r2SCAN+rVV10 run on Al0.31Ta0.26Hf0.23La0.2O1.875 glass (remark: a learned potential made the glass; this method failed its lab check; its conductivities tend to be low) finished: κAF(300 K) = 0.744 W m-1 K-1, thermal diffusivity κ/(ρc) at room temperature = 0.322 mm²/s
hybrid DFT (HSE06) run on hexagonal BaO [P63/mmc, #194] finished: calculated band-gap energy = 3.49 eV [measured: BaO (cubic, Fm-3m): band gap = 3.8 eV (300 K)]
DFT (r2SCAN) run on TaPdAl2 [P4/mmm] finished: bare plasma frequency ωpl = 4.59 eV, Fermi velocity vF (rms) = 5.77 ×10⁵ m/s, figure of merit ρ0λ = 14.4 ×10⁻¹⁶ Ω m², plasma frequency along the direction where it is lowest = 4.34 eV, maximum plasma energy ħω_p = 4.71 eV, figure of merit ρλ along the optimal transport axis = 13.7 ×10⁻¹⁶ Ω m²
DFT (r2SCAN) run on tetragonal GeSiS4 [I-4, #82] finished: stiffness matrix element C16 = -0.1 GPa
SevenNet-l3i5 (machine-learned potential) run on tetragonal MgRu2Al3 [P4/mmm, #123] finished: bulk modulus K = 117 GPa
DFT (r2SCAN) run on tetragonal Zn2SnSiN4 [I-4, #82] finished: hole effective mass in the ab plane = 1.2 mₑ, hole mass parallel to the c-axis = 1.8 mₑ
DFT (r2SCAN) run on tetragonal LaY3Mg2 [P4/mmm, #123] finished: spectral width of the indefinite-permittivity range = 0.00 eV, average interband contribution to Im(ε) in the 800–2500 nm range = 36
r2SCAN+rVV10 with HSE06 band edges run on CuAu-ordered InAlAs2 [P-4m2, #115], Mg incorporated on the Al sublattice, at the allowed chemical potentials that minimize its formation energy finished: formation energy E_f of the defect with charge 0 for a Fermi level at the top of the valence band = 0.95 eV, formation energy E_f of the defect with charge -1 for a Fermi level at the top of the valence band = 0.99 eV
DFT-PBEsol run on tetragonal MgIrNi2C [P4/mmm, #123] finished: bulk modulus K = 214 GPa
r2SCAN, at 300 K with vibrations run on orthorhombic HfO2 [Pbcn, #60] finished: phonon-corrected volume V at room temperature from the r2SCAN meta-GGA = 12.33 Å³ per atom [measured: HfO2 (P21/c): volume = 11.53 Å³/atom (diffraction)]
DFT (r2SCAN) run on (001) orthorhombic ScPtZn2 surface [Pmmn, #59], terminated by 2 Zn over Pt finished: outward relaxation of surface Zn atoms relative to the slab center = -0.01 Å
r2SCAN+rVV10 run on orthorhombic SrSnOTe [Pnma, #62], T/K = 300 finished: frequency at 50% cumulative lattice thermal conductivity = 30 cm-1, frequency at 90% cumulative lattice thermal conductivity = 120 cm-1
r2SCAN+rVV10 run on C11H13Cl2N3OPt [P-1] finished: cohesive energy per atom with spin-orbit coupling (SOC) = 4.72 eV atom⁻¹
r2SCAN+rVV10 run on monoclinic C10H18Cl2N2O4Zn [C2/c, #15] finished: average Bader charge of N = -1.12 e, average Bader charge of H = 0.16 e, average Bader charge of Zn = 1.26 e, average Bader charge of C = 0.46 e, average Bader charge of O = -1.27 e, average Bader charge of Cl = -0.69 e
DFT (r2SCAN) run on NiPd3Al4 [P4/mmm] finished: optical dielectric constant (real part, 633 nm) = -4.6, imaginary part of the relative permittivity at 633 nm = 3.7
DFT (r2SCAN) run on monoclinic Sr3PdCu [P21/m, #11] finished: ε2 at 0.5 eV excluding the intraband (Drude) term = 35, ε2 at 0.75 eV excluding the intraband (Drude) term = 23, ε2 at 1 eV excluding the intraband (Drude) term = 20, ε2 at 1.25 eV excluding the intraband (Drude) term = 15, ε2 at 1.5 eV excluding the intraband (Drude) term = 13, ε2 at 2 eV excluding the intraband (Drude) term = 9.5
r2SCAN+U run on tetragonal Ca6MoO8 [I4/mmm, #139] finished: max. atomic-sphere spin moment ms = 1.12 μ_B
DFT (r2SCAN) run on tetragonal ScHfSb [I4/mmm, #139], 121Sb Mössbauer effect finished: Sb Mössbauer shift δ (w.r.t. InSb) = 2.21 mm/s, Sb quadrupole interaction eQV_zz = 0.08 mm/s, EFG tensor eigenvalue Vzz for Sb = -0.178 ×10²¹ V/m², asymmetry parameter η of the Sb EFG tensor = 0.00
r2SCAN+rVV10 run on monoclinic RbAuCl4 [C2/c, #15] finished: B/G ratio = 2.68, longitudinal sound velocity = 2.36 km/s, transverse sound velocity = 1.18 km/s, average acoustic velocity = 1.32 km/s, TD = 129 K, minimum lattice thermal conductivity κ_min = 0.28 W m-1 K-1
r2SCAN+rVV10 run on Cs2CdBr4 [P21/c] (remark: has imaginary modes; without LO-TO splitting) finished: highest optical phonon frequency at Γ = 199 cm-1
DFT (r2SCAN) run on rhombohedral AgInSe2 [R-3m, #166] finished: reflectance at 450 nm = 46 %, reflectance at 550 nm = 36 %, reflectance at 633 nm = 34 %, reflectance at 650 nm = 33 %
DFT (r2SCAN) run on Cd3Ru gate on ZrO2 (remark: a learned potential made the glass; this method failed a lab check: effective work function on HfO₂) finished: effective work function = 3.83 eV
DFT (r2SCAN) run on tetragonal ZrPd2Au [I4/mmm, #139] finished: stiffness matrix element C11 = 240 GPa, stiffness matrix element C12 = 158 GPa, stiffness matrix element C13 = 139 GPa, stiffness matrix element C33 = 257 GPa, stiffness matrix element C44 = 83.9 GPa, stiffness matrix element C66 = 96.7 GPa
r2SCAN+rVV10 run on TlF(001)/hexagonal MoTe2(0001) interface finished: separation work = 0.317 J/m2, minimum interfacial distance = 3.56 Å, interface dipole potential = -0.0209 eV
DFT (r2SCAN) run on cubic Cs2LiTlF6 [Fm-3m, #225] finished: heat of formation = -2.68 eV atom⁻¹
DFT (r2SCAN) run on hexagonal ZrCuAuAl [P-6m2, #187] finished: DOS at EF with SOC = 0.51 per eV per atom
Boltzmann equation in r2SCAN run on trigonal SrMg2N2 [P-3m1, #164] finished: fraction of the phonon thermal conductivity carried by interband tunneling at room temperature (r2SCAN BTE) = 2.00 %, r2SCAN Boltzmann-transport lattice thermal conductivity anisotropy (highest/lowest direction) at room temperature = 1.51, smallest principal value of the lattice thermal conductivity tensor at room temperature calculated with the r²SCAN functional = 7.96 W m-1 K-1, average relative linewidth ⟨Γ/ω⟩ at room temperature from the r2SCAN phonon Boltzmann equation = 1.60 %, direction-averaged lattice contribution to the thermal conductivity at room temperature from Boltzmann transport theory at the r2SCAN level = 10.69 W m-1 K-1
DFT (r2SCAN) run on tetragonal Ba3Zn2 [P4/mmm, #123] finished: DOS at EF = 0.84 per eV per atom
r2SCAN+rVV10 run on monoclinic Rb3PmTb2Se6 [C2/m, #12] (remark: 4f levels left out) finished: E_above_hull = 1 meV atom⁻¹, mass density = 5.37 g/cm^3
DFT (r2SCAN) run on hexagonal K2PaF6 [P-62m, #189] finished: EFG tensor eigenvalue Vzz for K = 2.19 ×10²¹ V/m², asymmetry parameter η of the K EFG tensor = 0.01, magnitude of the K quadrupole coupling constant = 3.20 MHz, maximum potassium nuclear quadrupole resonance (NQR) frequency = 1.60 MHz
DFT (r2SCAN) run on hexagonal Y2AgCuO4 [P-6m2, #187] finished: bulk modulus K = 121 GPa
DFT (r2SCAN) run on HfTiCoCu [F-43m] finished: C_abs/V of a small sphere in water (400–700 nm) = 17 μm²/μm³, C_abs/V of a small sphere in water (700–1350 nm) = 6.7 μm²/μm³